Calculated properties

PBEsol predicts that BiO4Pa [I4_1/amd, tetragonal] has a calculated density of 10.37 g/cm³.
PET-MAD-S 1.6 (machine-learned potential) gives I6KNa2Sb [P4/m, tetragonal] a minimum optical phonon frequency ω_min at the Γ point (imaginary modes negative) of -75.16 1/cm.
HSE06 gives ordered Si0.5Ge0.5O2 [I4_1md, tetragonal] a computed bandgap of 5.07 eV.
r2SCAN gives PdCuSn [P63/mmc] a calculated density of 9.81 g/cm³, a cohesive energy per atom of 3.93 eV atom⁻¹ and an electronic density of states at the Fermi level N(E_F) of 0.229 per eV per atom.
PET-OMat-S+D3(BJ) (machine-learned potential) predicts that a two-dimensional crystal of ordered MoS1.5Se0.5 [C2/m, monoclinic] (1 layer) has a cleavage energy E_cl of 0.50 J m-2.
PBEsol predicts that Sb-site S (SSb) (next to 3 Al and 1 In) in ordered In0.5Al0.5Sb [R3m, rhombohedral] (1 in 14) has a substitutional energy of 0.01 eV.
PBEsol+DMFT at 600 K with a fixed double counting, paramagnetic gives AlAuLiMn [F-43m, cubic] (double counting: fixed, kelvin: 600) a band gap of the paramagnetic state from DMFT of 0.0 eV, a largest long-time local moment (z component, paramagnetic DMFT) of 3.7 μB and a largest DMFT instantaneous local moment m_inst along the spin quantisation axis of 3.79 μB.
r²SCAN+D4 gives C2Cl3N3 [Cmc2_1, orthorhombic] a magnetization M of 0.00 μB per atom.
r2SCAN gives BeOs2SiV4 [C2, monoclinic] a volume per atom of 12.5 Å3/atom.
r²SCAN+SOC predicts that NNbTa [P3m1, trigonal] (remark: doubtful: it includes the strain energy of another functional's geometry) has a ΔE_f of -0.92 eV atom⁻¹.
PBE+D3(BJ) predicts that a two-dimensional crystal of α-platinic oxide [P6_3mc, hexagonal] (2 layers) has a cleavage energy E_cl of 0.48 J m-2.
PET-OMat-S (machine-learned potential) predicts that AgMgN [P63/mmc] has a volume per atom of 14.6 Å3/atom.
PBE predicts that C15 W2Zr has a compression modulus of 213 GPa.
r2SCAN gives AlGaNi3 [R-3m, rhombohedral] a computed bandgap of 0.00 eV.
PBEsol gives Rb3TaO8 [I-42m] a ΔE_f of -1.52 eV atom⁻¹.
r2SCAN gives In3Sn [Cmmm] (-1.5% biaxial strain in the (010) plane) (remark: doubtful) a total energy per atom referenced to zero strain of 3.287 meV/atom.
HSE06 predicts that AgF6LiMg2 [Immm, orthorhombic] has a computed bandgap of 4.67 eV.
r2SCAN predicts that BaLiAgGeSe4 [I-4] (+3% uniaxial strain along [001]) (remark: doubtful) has a static dielectric constant ε_0 of 10.2.
r2SCAN gives AgCs2F6Tl [Fm-3m, cubic] a calculated density of 5.98 g/cm³, a decomposition energy ΔE_d (compound minus competing phases) of -25 meV/atom and a cohesive energy per atom of 3.48 eV atom⁻¹.
rev-vdW-DF2 predicts that TlIrCl6 [R-3m] has a magnetization M of 0.00 μB per atom.
the Bethe-Salpeter equation (on r²SCAN's bands) predicts that H6LiMnSr2 [R-3m, rhombohedral] has a BSE-calculated electron–hole binding energy of the lowest-lying spin-singlet exciton of 1.114 eV, an offset above S_1 of the lowest singlet exciton that is not optically dark of 695 meV and a ΔE_ST of 416.6 meV.
r2SCAN gives B4MgMn [Cmmm, orthorhombic] a ΔE_f of -0.29 eV atom⁻¹.
PET-MAD-S 1.6 (machine-learned potential) predicts that C3HfTi2 [I4/mmm, tetragonal] has a volume per atom of 11.0 Å3/atom.
PBEsol gives NiZr2 [I4/mcm, tetragonal] a phonon resistivity ρ_ph perpendicular to c at room temperature of 62.78 μΩ cm, a c-axis electron-phonon resistivity at room temperature of 72.34 μΩ cm, a λ_ep of 0.725 and an electron mean free path λ (300 K) of 2.301 nm.
r2SCAN gives AlGaLi [Cmmm, orthorhombic] a calculated density of 3.65 g/cm³, a cohesive energy per atom of 2.85 eV atom⁻¹ and an electronic density of states at the Fermi level N(E_F) of 0.26 per eV per atom.
r²SCAN+rVV10 predicts that O4PtW [Cmmm, orthorhombic] has a volume per atom of 13.7 Å3/atom.
r²SCAN+rVV10 predicts that brannerite-type CdV2O6 [C2/m] has a static dielectric constant ε_0 of 20.2.
LDA gives ordered Zr0.5Hf0.5O2 [Pmmn, orthorhombic] a static dielectric constant ε_0 of 42.8. In the lab, Zr0.5Hf0.5O2 (alloy, Pca21) shows a static permittivity of 33.66 (at 100 kHz, 12 nm ALD ferroelectric film between TiN electrodes, annealed at 500 °C, from butterfly-shaped voltage sweep, capacitance-voltage).
r2SCAN predicts that U5C2S2 [R-3m] has a ΔE_f of -0.80 eV atom⁻¹.
the learned potential PET-OMATPES, at its own relaxed structure and not DFT's predicts that U2BN2 [I4/mmm] has an equilibrium volume predicted by a machine-learned interatomic potential of 12.43 Å3/atom, an E_f (MLIP energies, MLIP-relaxed geometries) of -1.027 eV atom⁻¹ and a ΔE_MLIP vs. competing phases (all phases MLIP-relaxed) of 335 meV/atom.
r2SCAN gives GaGeLi [F-43m, cubic] a volume per atom of 17.5 Å3/atom. When GaGeLi (P63mc) is measured, the volume is 17.07 Å³/atom (diffraction).
r2SCAN predicts that Cs2I6InSb [Fm-3m, cubic] has a volume per atom of 47.9 Å3/atom.